Computed values

* allabogdanite (Fe2P) [Pnma], double counting: fixed, kelvin: 600: PBEsol+DMFT at 600 K with a fixed double counting, paramagnetic DMFT gap in the paramagnetic phase 0.0 eV, ratio of the DMFT effective mass to the band mass 3.0, Sommerfeld coefficient γ per formula unit from DMFT 44.6 mJ/(mol K²), largest dynamically screened local magnetic moment along a single axis in the paramagnetic phase (DMFT) 1.6 Bohr magnetons, maximum instantaneous local moment along a single axis (DMFT) 2.22 Bohr magnetons [lab value: Fe2P (P-62m): band gap = 0 eV (metallic, no gap)]
* cubic perovskite BaRuO3 [Pm-3m], double counting: following, kelvin: 600: PBEsol+DMFT at 600 K, paramagnetic DMFT gap in the paramagnetic phase 0.0 eV, ratio of the DMFT effective mass to the band mass 2.3, Sommerfeld coefficient γ per formula unit from DMFT 37.2 mJ/(mol K²), largest dynamically screened local magnetic moment along a single axis in the paramagnetic phase (DMFT) 1.1 Bohr magnetons, maximum instantaneous local moment along a single axis (DMFT) 1.79 Bohr magnetons
* Cu2ZnO3 [F222], double counting: fixed, kelvin: 600: PBEsol+DMFT at 600 K with no U on the anions and a fixed double counting, paramagnetic DMFT gap in the paramagnetic phase 0.0 eV, ratio of the DMFT effective mass to the band mass 1.8, Sommerfeld coefficient γ per formula unit from DMFT 5.8 mJ/(mol K²), largest dynamically screened local magnetic moment along a single axis in the paramagnetic phase (DMFT) 0.2 Bohr magnetons, maximum instantaneous local moment along a single axis (DMFT) 0.73 Bohr magnetons
* LaCoMnO6 [P312], double counting: following, kelvin: 600: PBEsol+DMFT at 600 K, paramagnetic DMFT gap in the paramagnetic phase 0.5 eV, largest dynamically screened local magnetic moment along a single axis in the paramagnetic phase (DMFT) 2.8 Bohr magnetons, maximum instantaneous local moment along a single axis (DMFT) 3.07 Bohr magnetons
* FeNbI6 [P-31m], double counting: fixed, kelvin: 600: PBEsol+DMFT at 600 K with a fixed double counting, paramagnetic DMFT gap in the paramagnetic phase 0.0 eV, largest dynamically screened local magnetic moment along a single axis in the paramagnetic phase (DMFT) 3.3 Bohr magnetons, maximum instantaneous local moment along a single axis (DMFT) 3.40 Bohr magnetons
* LuCo4Cd [F-43m], double counting: fixed, kelvin: 600: PBEsol+DMFT at 600 K with a fixed double counting, paramagnetic DMFT gap in the paramagnetic phase 0.0 eV, ratio of the DMFT effective mass to the band mass 2.2, Sommerfeld coefficient γ per formula unit from DMFT 83.7 mJ/(mol K²), largest dynamically screened local magnetic moment along a single axis in the paramagnetic phase (DMFT) 0.7 Bohr magnetons, maximum instantaneous local moment along a single axis (DMFT) 1.55 Bohr magnetons
* TiNbFe4 [F-43m], double counting: fixed, kelvin: 600: PBEsol+DMFT at 600 K with a fixed double counting, paramagnetic DMFT gap in the paramagnetic phase 0.0 eV, ratio of the DMFT effective mass to the band mass 1.9, Sommerfeld coefficient γ per formula unit from DMFT 53.1 mJ/(mol K²), largest dynamically screened local magnetic moment along a single axis in the paramagnetic phase (DMFT) 0.8 Bohr magnetons, maximum instantaneous local moment along a single axis (DMFT) 1.98 Bohr magnetons
* delafossite AgCrO2 [R-3m], double counting: following, kelvin: 600: PBEsol+DMFT at 600 K, paramagnetic DMFT gap in the paramagnetic phase 2.1 eV, largest dynamically screened local magnetic moment along a single axis in the paramagnetic phase (DMFT) 2.9 Bohr magnetons, maximum instantaneous local moment along a single axis (DMFT) 3.06 Bohr magnetons [lab value: AgCrO2 (R-3m): band gap = 1.68 eV]
* BeMnF4 [I4_1/amd], u: 7.3, double counting: following, kelvin: 600: PBEsol+DMFT at 600 K with U = 7.3 eV, paramagnetic DMFT gap in the paramagnetic phase 7.9 eV, largest dynamically screened local magnetic moment along a single axis in the paramagnetic phase (DMFT) 4.9 Bohr magnetons, maximum instantaneous local moment along a single axis (DMFT) 4.94 Bohr magnetons
* ZrV4As2 [P4_2/mnm], double counting: fixed, kelvin: 600: PBEsol+DMFT at 600 K with a fixed double counting, paramagnetic DMFT gap in the paramagnetic phase 0.0 eV, ratio of the DMFT effective mass to the band mass 1.3, Sommerfeld coefficient γ per formula unit from DMFT 14.5 mJ/(mol K²), largest dynamically screened local magnetic moment along a single axis in the paramagnetic phase (DMFT) 0.2 Bohr magnetons, maximum instantaneous local moment along a single axis (DMFT) 1.88 Bohr magnetons
* CdVF4 [P2_1/c], double counting: following, kelvin: 600: PBEsol+DMFT at 600 K, paramagnetic DMFT gap in the paramagnetic phase 2.6 eV, largest dynamically screened local magnetic moment along a single axis in the paramagnetic phase (DMFT) 3.0 Bohr magnetons, maximum instantaneous local moment along a single axis (DMFT) 3.01 Bohr magnetons
* CaMoO3 [R-3c], double counting: following, kelvin: 600: PBEsol+DMFT at 600 K, paramagnetic DMFT gap in the paramagnetic phase 0.0 eV, ratio of the DMFT effective mass to the band mass 2.0, Sommerfeld coefficient γ per formula unit from DMFT 15.1 mJ/(mol K²), largest dynamically screened local magnetic moment along a single axis in the paramagnetic phase (DMFT) 0.9 Bohr magnetons, maximum instantaneous local moment along a single axis (DMFT) 1.89 Bohr magnetons
* antiperovskite Co3SnN, double counting: fixed, kelvin: 600: PBEsol+DMFT at 600 K with a fixed double counting, paramagnetic DMFT gap in the paramagnetic phase 0.0 eV, ratio of the DMFT effective mass to the band mass 1.9, Sommerfeld coefficient γ per formula unit from DMFT 36.8 mJ/(mol K²), largest dynamically screened local magnetic moment along a single axis in the paramagnetic phase (DMFT) 0.4 Bohr magnetons, maximum instantaneous local moment along a single axis (DMFT) 1.46 Bohr magnetons
* cubic perovskite SrCrO3, double counting: following, kelvin: 600: PBEsol+DMFT at 600 K, paramagnetic DMFT gap in the paramagnetic phase 0.0 eV, ratio of the DMFT effective mass to the band mass 3.2, Sommerfeld coefficient γ per formula unit from DMFT 25.9 mJ/(mol K²), largest dynamically screened local magnetic moment along a single axis in the paramagnetic phase (DMFT) 1.7 Bohr magnetons, maximum instantaneous local moment along a single axis (DMFT) 2.27 Bohr magnetons
* ZrMn6Sn6 [P6/mmm], double counting: fixed, kelvin: 600: PBEsol+DMFT at 600 K with a fixed double counting, paramagnetic DMFT gap in the paramagnetic phase 0.0 eV, largest dynamically screened local magnetic moment along a single axis in the paramagnetic phase (DMFT) 3.0 Bohr magnetons, maximum instantaneous local moment along a single axis (DMFT) 3.31 Bohr magnetons
* LaTiO3 [R-3c], double counting: following, kelvin: 600: PBEsol+DMFT at 600 K, paramagnetic DMFT gap in the paramagnetic phase 0.0 eV, ratio of the DMFT effective mass to the band mass 2.7, Sommerfeld coefficient γ per formula unit from DMFT 19.5 mJ/(mol K²), largest dynamically screened local magnetic moment along a single axis in the paramagnetic phase (DMFT) 0.6 Bohr magnetons, maximum instantaneous local moment along a single axis (DMFT) 1.34 Bohr magnetons [lab value: LaTiO3 (Pnma): band gap = 0.1 eV (300 K, optical conductivity)]